DFT results

Q: What does r²SCAN give for NaIO3 (sodium iodate) (Pnma, orthorhombic)?
A: The formation energy relative to the convex hull is 0.0 meV atom⁻¹, the E_coh is 3.13 eV per atom, the D_calc is 4.45 g cm⁻³ and the DFT+SOC formation energy is -0.944 eV per atom.
In the lab, it shows a density of 4.277 g/cm³ (orthorhombic) and a formation enthalpy of -481.8 kJ/mol (298.15 K, National Bureau of Standards evaluation of thermochemical measurements).

Q: What does r2SCAN+rVV10 give for ZnAs2O4 (P21/c)?
A: The formation energy relative to the convex hull is 0.0 meV atom⁻¹, the E_coh is 4.18 eV per atom and the D_calc is 4.70 g cm⁻³.
As measured, it has a density of 4.62 g/cm³ (leiteite, single crystal).

Q: What does r²SCAN give for Rb2Ca2O3 (P21/c)?
A: The formation energy relative to the convex hull is 65 meV atom⁻¹, the E_coh is 4.26 eV per atom and the D_calc is 3.43 g cm⁻³.

Q: What does r²SCAN give for C3CoN3Ra3 (P63/m, hexagonal)?
A: The formation energy relative to the convex hull is 0.0 meV atom⁻¹, the E_coh is 5.25 eV per atom, the D_calc is 6.11 g cm⁻³ and the DFT+SOC formation energy is -0.620 eV per atom.

Q: What does r2SCAN+rVV10 give for C12H10CoN8 (P-1, triclinic)?
A: The formation energy relative to the convex hull is 303 meV atom⁻¹, the E_coh is 5.01 eV per atom and the D_calc is 1.75 g cm⁻³.

Task: estimate the r2SCAN+rVV10 result for AuPSr2 (Fm-3m, cubic).
Answer: formation energy relative to the convex hull 61 meV atom⁻¹, E_coh 3.85 eV per atom, D_calc 6.43 g cm⁻³ and DFT+SOC formation energy -1.014 eV per atom

Task: estimate the r²SCAN result for HO3Rb2 (Fmmm, orthorhombic).
Answer: formation energy relative to the convex hull 28 meV atom⁻¹, E_coh 3.20 eV per atom and D_calc 3.55 g cm⁻³

Task: estimate the r2SCAN+rVV10 result for AtLuS (Pmmn, orthorhombic).
Answer: formation energy relative to the convex hull 0.0 meV atom⁻¹, D_calc 6.88 g cm⁻³ and DFT+SOC formation energy -1.799 eV per atom

Task: estimate the r²SCAN result for FrO3Pd2 (R-3m, rhombohedral).
Answer: formation energy relative to the convex hull 0.0 meV atom⁻¹, D_calc 6.93 g cm⁻³ and DFT+SOC formation energy -0.850 eV per atom

Q: What does r2SCAN+U+rVV10 give for Br6LiRb2Ti (C2/m, monoclinic)?
A: The formation energy relative to the convex hull is 0.0 meV atom⁻¹ and the D_calc is 3.95 g cm⁻³.

Q: What does r²SCAN give for O6PmSbTi (P-31c, trigonal) (remark: 4f levels left out)?
A: The formation energy relative to the convex hull is 9 meV atom⁻¹, the D_calc is 5.78 g cm⁻³ and the DFT+SOC formation energy is -2.809 eV per atom.

Q: What does r2SCAN+rVV10 give for K2Tl2CdCl6 (C2/m)?
A: The formation energy relative to the convex hull is 49 meV atom⁻¹, the E_coh is 3.07 eV per atom, the D_calc is 3.96 g cm⁻³ and the DFT+SOC formation energy is -1.605 eV per atom.

Q: What does r2SCAN+U give for As3Fe4O16 (P-43m, cubic)?
A: The formation energy relative to the convex hull is 208 meV atom⁻¹ and the D_calc is 2.48 g cm⁻³.

Q: What does r2SCAN+rVV10 give for C6H11NO2 (P21/c, monoclinic)?
A: The formation energy relative to the convex hull is 103 meV atom⁻¹, the E_coh is 4.48 eV per atom and the D_calc is 1.39 g cm⁻³.

Q: What does r²SCAN give for AgCrSe3Sn (Cmcm, orthorhombic)?
A: The formation energy relative to the convex hull is 56 meV atom⁻¹, the E_coh is 3.36 eV per atom, the D_calc is 6.03 g cm⁻³ and the DFT+SOC formation energy is -0.486 eV per atom.

Task: estimate the r2SCAN+rVV10 result for RbK2AgO (P4/mmm).
Answer: formation energy relative to the convex hull 115 meV atom⁻¹, E_coh 2.35 eV per atom and D_calc 3.12 g cm⁻³

Q: What does r2SCAN+rVV10 give for AgCeFrTe3 (P21/m, monoclinic)?
A: The formation energy relative to the convex hull is 38 meV atom⁻¹, the D_calc is 6.14 g cm⁻³ and the DFT+SOC formation energy is -1.113 eV per atom.

Q: What does r2SCAN+rVV10 give for Ba2Cl2MgS2 (I4/mmm, tetragonal)?
A: The formation energy relative to the convex hull is 63 meV atom⁻¹, the E_coh is 4.57 eV per atom and the D_calc is 3.75 g cm⁻³.

Task: estimate the r2SCAN+U+rVV10 result for CrI6Ir (C2, monoclinic).
Answer: formation energy relative to the convex hull 11 meV atom⁻¹, D_calc 6.21 g cm⁻³ and DFT+SOC formation energy -0.351 eV per atom

Q: What does r2SCAN+U give for CaNiO6Ti2 (C2/c, monoclinic)?
A: The formation energy relative to the convex hull is 63 meV atom⁻¹ and the D_calc is 4.01 g cm⁻³.

Task: estimate the r²SCAN result for BaBiBS4 (P21/m).
Answer: formation energy relative to the convex hull 45 meV atom⁻¹, E_coh 4.25 eV per atom, D_calc 4.95 g cm⁻³ and DFT+SOC formation energy -1.016 eV per atom

Task: estimate the r²SCAN result for Cl3La3O6Te (P63/m, hexagonal).
Answer: formation energy relative to the convex hull 0.0 meV atom⁻¹, E_coh 5.49 eV per atom, D_calc 5.78 g cm⁻³ and DFT+SOC formation energy -2.796 eV per atom

Q: What does r2SCAN+rVV10 give for C12H14N2 (P21, monoclinic)?
A: The formation energy relative to the convex hull is 142 meV atom⁻¹, the E_coh is 4.87 eV per atom and the D_calc is 1.26 g cm⁻³.

Task: estimate the r2SCAN+U result for ZnNiF5 (P21/c).
Answer: formation energy relative to the convex hull 33 meV atom⁻¹ and D_calc 4.58 g cm⁻³